When CaAlSiH (space group P3m1) (on the lattice of SrAlSiH) is calculated with DFT-PBEsol, the theoretical band gap is 0.27 eV. We ran DFT-r2SCAN on orthorhombic ScNp2O6 (space group #71) and found that its theoretical band gap is 0.35 eV. When cubic Ba2PdTiO6 (space group #225) is calculated with DFT-HSE06, the theoretical band gap is 2.14 eV. We ran DFT (LDA) on TiSnGe4O12 (space group C2) and found that its theoretical band gap is 3.06 eV. When tetragonal AlB2N2P (space group #119) (+2.4% (001) biaxial strain) is calculated with HSE06@PBE, the theoretical band gap is 2.00 eV. We ran PW91 on L12 ScAl3 (space group #221) and found that its theoretical band gap is 0.00 eV. We ran DFT-r2SCAN on zinc-blende CdTe (space group #216) and found that its theoretical band gap is 1.16 eV. In experiments on CdTe (F-43m), the band gap is 1.45 eV (bulk). We ran TPSS on cubic HfO2 (space group Fm-3m) and found that its theoretical band gap is 3.97 eV. As measured, HfO2 (phase not stated) has a band gap of 5.8 eV (approximate value). When rhombohedral ThGeTeO7 (space group #160) (spin-paired calculation) is calculated with DFT-r2SCAN, the theoretical band gap is 2.96 eV. We ran DFT-PBE on orthorhombic Cs2BeTiS4 (space group #70) and found that its theoretical band gap is 2.09 eV. When cubic AgMo7 (space group #229) is calculated with SCAN, the theoretical band gap is 0.00 eV. We ran an optimally tuned hybrid with spin-orbit coupling on tetragonal Cs3NbF8 (space group #121) and found that its theoretical band gap is 8.74 eV. When InAlN2 (space group P3m1) is calculated with GW (G₀W₀@PBE), the theoretical band gap is 1.90 eV. Measurements on Al0.5In0.5N (alloy, wurtzite, P63mc) find an optical gap of 2.56 eV (film, sputtered on sapphire, degenerate n-type 10^20-10^21 cm-3, Burstein-Moss shifted). We ran LDA (VWN) on MnP-type WP (external pressure of 12 GPa) and found that its theoretical band gap is 0.00 eV. In experiments on WP (Pnma) at ambient pressure, the band gap is 0 eV (a metal, no gap). When Rb2CuAuBr6 (space group I4/mmm) is calculated with HSEsol, the theoretical band gap is 1.18 eV. When monoclinic CaMn2Si4O12 (space group #5) is calculated with HSE03, the theoretical band gap is 2.57 eV.